Computed values

With GGA-PBEsol, we obtain for magnesite (MgCO3) in R-3c an effective mass of electrons of 1.18 m0. Calculations on BiNbO4 (bismuth niobate) in C2/c with r²SCAN yield an effective mass of electrons of 1.40 m0. With r²SCAN, we obtain for YScInN3 in I4mm (remark: doubtful) an effective mass of electrons of 0.33 m0. Calculations on Na2HCl in P4/mmm with GGA-PBEsol yield an effective mass of electrons of 0.43 m0. With WC, we obtain for wurtzite zinc oxide (+2.4% (0001) biaxial strain) an effective mass of electrons of 0.13 m0. Experimentally, unstrained ZnO (hexagonal, P63mc) has an electron mass of 0.27 m_e (300 K). With PBE+D3(BJ)+SOC, we obtain for a two-dimensional structure of InS (indium monosulfide) (+2.4% uniaxial strain along the shortest lattice vector) an effective mass of electrons of 0.24 m0. Calculations on SrSb2S4 in R-3m with r2SCAN+rVV10 yield an effective mass of electrons of 0.33 m0. Calculations on CdZnTe2 in P3m1 (+0.8% biaxial strain in the (0001) plane) with GGA-PBE yield an effective mass of electrons of 0.06 m0. With DFT-LDA, we obtain for zincblende Si0.5Ge0.5 in F-43m (P = 0.5 GPa) an effective mass of electrons of 0.26 m0. Calculations on MgZnO2 in P4/mmm (+4.5% shear strain between [001] and [100]) with AM05+U yield an effective mass of electrons of 0.26 m0. With r2SCAN+D3(BJ), we obtain for a two-dimensional structure of PbF4 (lead tetrafluoride) in I4/mmm (3L) an effective mass of electrons of 0.76 m0. Calculations on zincblende copper iodide with r2SCAN+rVV10 yield an effective mass of electrons of 0.19 m0. In experiments on it, the electron mass is 0.3 m_e (quoted handbook value). Calculations on wurtzite boron nitride with WC yield an effective mass of electrons of 0.41 m0. With revPBE+D3, we obtain for rutile tin dioxide in P42/mnm (P = 4 GPa) an effective mass of electrons of 0.15 m0. In experiments on SnO2 (P42/mnm) at ambient pressure, the electron mass is 0.3 m_e (density-of-states). With optB88-vdW, we obtain for Hf2ZrS6 in P-3m1 (applied [11-20]–[1-100] shear of +3%) (remark: doubtful) an effective mass of electrons of 0.59 m0. With SCAN, we obtain for stishovite (silica) in P42/mnm an effective mass of electrons of 0.44 m0. In the lab, SiO2 (amorphous) shows an electron mass of 0.5 m_e (film, tunnelling effective mass, thermally grown thin oxide, Fowler-Nordheim tunnelling). Calculations on ordered NaBr0.5Cl0.5 in P4/mmm with rSCAN yield an effective mass of electrons of 0.36 m0. Calculations on cubic perovskite rubidium zinc fluoride with r²SCAN yield an effective mass of electrons of 0.44 m0. Calculations on Li2GeN2 in I4/mmm with GGA-PBEsol yield an effective mass of electrons of 0.42 m0. With GGA-PBE, we obtain for AlInGa2O6 in R3 an effective mass of electrons of 0.23 m0. Calculations on ordered Sn0.5Si0.5O2 in Cmmm with GGA-PBE yield an effective mass of electrons of 0.25 m0. With r2SCAN+rVV10, we obtain for CdSn3O4 in P4mm (with the lattice vectors of MgSn3O4) (remark: doubtful: the gap is so narrow that the bands may be inverted) an effective mass of electrons of 0.83 m0. With GGA-PBEsol, we obtain for cubic calcium fluoride an effective mass of electrons of 0.55 m0. With DFT-LDA, we obtain for cuprite copper(I) oxide (P = 8 GPa) an effective mass of electrons of 0.87 m0. As measured, Cu2O (cuprite, Pn-3m) at ambient pressure has an electron mass of 1 m_e (single crystal, 1.2 K, magneto-absorption up to 32 T with exciton level fit).